As measured, VP2O7 (P21, Z = 2, diffraction) is found to have a cell volume of 247.6 Å³.
As measured, AgSc (CsCl type, Pm-3m, Z = 1, 298 K) is found to have a cell volume of 39.72 Å³.
As measured, BaCaSiO4 (P63mc, Z = 8, diffraction) is found to have a cell volume of 737.8 Å³.
As measured, LiPPbO4 (Pna21, 56 atoms per cell, diffraction) is found to have a cell volume of 722.8 Å³.
C9H12N2O (P21, Z = 2, 173 K, diffraction) was studied experimentally, and its cell volume equals 427.1 Å³.
As measured, Ag7Hf6F31 (R-3, hexagonal axes, Z = 3) is found to have a cell volume of 1647 Å³.
KAgSe (P4/nmm, 6 atoms per cell) was studied experimentally, and its cell volume equals 155.1 Å³.
Pr2O3 (La2O3 type, P-3m1, Z = 1) was studied experimentally, and its cell volume equals 77.65 Å³.
CuCrO2 (mcconnellite, R-3m, hexagonal axes, 12 atoms per cell) was studied experimentally, and its cell volume equals 131.1 Å³.
CdCr2O4 (Fd-3m, 56 atoms per cell) was studied experimentally, and its cell volume equals 635.4 Å³.
As measured, GaH3C2NCl3 (Pnma, 40 atoms per cell, 173 K, diffraction) is found to have a cell volume of 748.2 Å³.
PtGa2 (fluorite, Fm-3m, Z = 4) was studied experimentally, and its cell volume equals 206.5 Å³.